compound, symmetry, case, functional, remark, result, experiment
Ba₂La₂MgTi₃O₁₂, P3̄, -, DFT-r2SCAN, -, mean atomic volume 12.5 Å³/atom, -
amorphous In2O3, -, "interstitial N, mean over sites", DFT-HSE06, this method missed its lab check; a learned potential made the glass; often inside a band, "E_t − E_V, vertical transition -2 → -3 3.31 eV; -2 → -3 charge transition level below the conduction band bottom, atoms fixed in the relaxed structure of charge state -2 -1.24 eV", -
CaPbMnBr6, P-31c, -, r2SCAN+U+rVV10, -, d_NN(Mn–Br) 2.70 angstrom; d_NN(Ca–Br) 2.87 angstrom; d_NN(Pb–Br) 3.03 angstrom, -
NbPOCl₈, Pnma, -, r2SCAN+rVV10, -, chlorine 3p occupation number per atom 5.2; band center ε_3p − E_VBM of occupied Cl states -1.94 eV, -
chalcopyrite CdSnAs₂, I4̄2d, +3% biaxial strain in the (001) plane, DFT-r2SCAN, -, mean atomic volume 29.0 Å³/atom, -
hexagonal MgB₂, -, -, DFT-PBEsol, -, mean atomic volume 9.5 Å³/atom, volume 9.68 Å³/atom (diffraction)
Dy₃(SeO₃)₄F, P6₃mc, -, DFT-r2SCAN, -, hole Fröhlich coupling constant 4.90; hole-polaron binding energy E_b 275 meV; m* (hole polaron) 9.1 m_e; mean energy of the longitudinal polar phonons 52 meV, -
Ca₄In₂N, I4₁/amd, -, HSE06 + SOC, -, "σ_a/τ (undoped, 300 K) 210 ×10¹⁸ per Ω m s; σ_a/τ (undoped, 600 K) 210 ×10¹⁸ per Ω m s; σ_a/τ (undoped, 900 K) 210 ×10¹⁸ per Ω m s; intrinsic c-axis conductivity per unit relaxation time (σ_c/τ) at T = 300 K 54 ×10¹⁸ per Ω m s; intrinsic c-axis conductivity per unit relaxation time (σ_c/τ) at T = 600 K 51 ×10¹⁸ per Ω m s; intrinsic c-axis conductivity per unit relaxation time (σ_c/τ) at T = 900 K 48 ×10¹⁸ per Ω m s", -
MoCo₂NiSi₅, Cm, -, OFR2, -, electronic density of states near the Fermi level (within about 0.2 eV) 0.116 states/eV per atom, -
CaMgGe, Pnma, arsenic incorporated on the germanium sublattice (AsGe), r2SCAN with HSE06 band edges, further charges may be stable, ε(0/+1) − E_v 0.28 eV; E_c − ε(0/+1) 0.01 eV, -
demicheleite-(Br) (BiSBr), Pnma, +2.4% biaxial strain in the (010) plane, PET-MAD-S 1.6+D3(BJ) (machine-learned potential), -, energy relative to the unstrained structure 3.753 meV per atom; mean biaxial stress (tension positive) 0.863 GPa, -
Sr₂ZnOsO₆ double perovskite, -, -, DFT-r2SCAN, -, saturation magnetization 0.19 T; spin polarization ratio at the Fermi level 100 %, -
C₄N₄S₃, Pbcn, -, r2SCAN+rVV10, -, hull distance 564 meV per atom; cohesive energy 4.84 eV atom⁻¹; ρ 1.96 g/cm³, -
LiRuF6, R-3, -, Boltzmann equation in r2SCAN, without scattering by spins, "ratio of κ_L in the most conductive direction to that in the least conductive at 300 K (Boltzmann transport, r²SCAN) 1.13; smallest principal value of the lattice thermal conductivity tensor at 300 K from the Boltzmann transport equation with r²SCAN 1.64 W/m-K; isotropic average of the lattice thermal conductivity at 300 K at the r2SCAN level 1.71 W/m-K", -
Hg₂Cd₂SeTe₃, Fmm2, -, DFT-r2SCAN, doubtful: the gap is so narrow that the bands may be inverted, electron effective mass 0.02 m_e, -
C₇H₁₀N₂O, Pca2₁, -, r2SCAN+rVV10 shifted to the HSE06 gap, -, long-wavelength index of refraction 1.75; ε_∞ 3.06; real part of the complex refractive index at 589 nm 1.79; optical birefringence (λ → ∞) 0.223; birefringence Δn at 589 nm 0.260; Abbe number 22, -